| crystal | symmetry | measured | functional | remark | energy of formation [eV/atom] |
|---|---|---|---|---|---|
| BaMg2AuCd | I4mm | - | LDA | doubtful: it includes the strain energy of another functional's geometry | -0.41 |
| B2 RuTi | Pm-3m | formation enthalpy -154 kJ/mol (by calorimetry) | BLYP | - | -0.78 |
| CsBr3 | Pnma | formation enthalpy -432.6 kJ/mol, or -1.121 eV/atom (298.15 K, National Bureau of Standards evaluation of measurements) | r2SCAN+rVV10 | - | -1.10 |
| YCa2SbO6 | Pc | - | r2SCAN | - | -2.93 |
| InNi9Ge2 | P4/mmm | - | r2SCAN | - | -0.17 |
| Zr3Rh2IrGa3 | P-62m | - | r2SCAN | - | -0.89 |
| Dy3NSe3 | Pnma | - | r2SCAN+rVV10 | - | -2.17 |
| La2ScRh4Al | I4/mmm | - | r2SCAN | - | -0.76 |
| Sn2Pb2Sr | Cmcm | - | r2SCAN | - | -0.34 |
| Pt3PdGe4 | Pm | - | r2SCAN | - | -0.47 |
| Pu3O8 | Cmcm | - | r2SCAN | - | -2.82 |
| Co3Hf2Si | P63/mmc | - | r2SCAN | - | -0.52 |